Computed values

| compound | symmetry | case | experiment | functional | remark | result |
|---|---|---|---|---|---|---|
| hexagonal CdO | P6₃mc | - | - | r²SCAN+SOC | The undoped crystal's own electrons and holes change the coefficient by 10 μV/K or more up to 10¹⁹ per cm³ at 300 K, up to 10²⁰ at 600 K and up to 10²⁰ at 900 K, and the second set's often at heavier doping and lower temperature too. Those values, of which some even have their sign reversed, hang on the gap, and on giving electrons and holes the same relaxation time. r2SCAN usually makes a gap too narrow | thermoelectric power of the undoped crystal at 300 K -137 uV/K; thermoelectric power of the undoped crystal at 600 K -104 uV/K; thermoelectric power of the undoped crystal at 900 K -94 uV/K |
| Co3CuN | Pm-3m | (110) surface, ending in half a plane of Co over CoCuN | - | DFT-r2SCAN | - | E_vac − E_F 4.57 eV |
| Cu3Mn3Te2O16 | Cm | - | - | r²SCAN+U | - | N(E_F) with SOC 0.18 per eV per atom |
| MoSi2-type Hf₂Cu | I4/mmm | - | volume = 18.64 Å³/atom (diffraction) | DFT-PBE | - | atomic volume 18.9 A^3/atom |
| trigonal BaMg₂CoH₈ | P3̄m1 | - | - | DFT-r2SCAN | - | electric field gradient V_zz at Ba 0.44 ×10²¹ V/m²; asymmetry parameter of the electric field gradient at Ba 0.00; magnitude of C_Q(Ba) 2.53 MHz; position of the highest-frequency peak in the barium NQR spectrum 1.27 MHz; electric field gradient V_zz at Mg -1.01 ×10²¹ V/m²; asymmetry parameter of the electric field gradient at Mg 0.00 |
| Ag2InGaSe4 | I-4 | - | - | r²SCAN's bands fitted to HSE06's (with spin-orbit coupling) | - | HSE06 band gap of the underlying bands, including spin–orbit coupling 1.14 eV |
| tetragonal Ga₂SiTe | I4̄2d | - | - | DFT-HSE06 | - | calculated E_g (direct) 1.59 eV; crystal density 4.71 g/cc; energy above the convex hull of competing phases 28 meV/atom |
| tetragonal Bi₂O₂Te | I4/mmm | gap: own, wavelength: 365, period: 100, width: 30, height: 150 | - | r²SCAN, with independent particles | - | n_film(365 nm) 3.51; film extinction coefficient at 365 nm 2.34 |